Simulation summary

When AgScF4 [P21/c] is calculated with the Bethe-Salpeter equation (on r²SCAN's bands), the binding energy of the lowest singlet exciton by the Bethe-Salpeter equation is 1.834 eV, the separation of the first bright exciton from the lowest singlet is 1567 meV, the total oscillator strength of the first bright exciton is 0.16 per nm³, the best-polarised oscillator strength of the first bright exciton is 0.5 per nm³ and the height of the lowest singlet exciton above the lowest triplet is 404.4 meV.
We ran PBEsol on rhombohedral CaCP2 [R-3m, rhombohedral] and found that its lowest optical phonon at the zone centre (negative if imaginary) is 133.9 cm⁻¹.
When orthorhombic ZrHf2CN2(010) [Imm2, orthorhombic] (9.2 Å thick film) is calculated with PBE, the surface energy is 1.49 J/m².
We ran PBE+D3(BJ) on a 2D slab of 1T-SnSSe (3-layer) and found that its mean distance to the nearest neighbour is 2.639 Å, its height between the outermost atoms is 14.93 Å and its mean spacing of the layers is 5.924 Å.
We ran AMSET (r²SCAN's bands fitted to HSE06's, with spin-orbit coupling) on Sr2PtH4 [I4/mmm] (temperature: 600, bands: hse06, carriers: electrons, doping: 20) and found that its share of polar phonons in the pure crystal's scattering of electrons at 600 K is 95 % and its Seebeck coefficient with 10²⁰ electrons per cm³ at 600 K by AMSET is -298 μV/K.
When orthorhombic potassium neodymium copper sulfide KNd2CuS4 [Cmcm, orthorhombic] is calculated with HSE06 (remark: 4f levels left out), the calculated band gap is 1.78 eV.
We ran PBE on HoAu3 [I4/mmm] and found that its density is 15.64 g/cm³, its energy above competing phases is 44 meV/atom and its states at Fermi level is 0.43 per eV per atom.
We ran r2SCAN on Ta [Im-3m] (+0.75% biaxial strain in the (001) plane) and found that its volume is 18.1 Å³ per atom. In experiments on unstrained Ta (Im-3m), the volume is 18.06 Å³/atom (diffraction).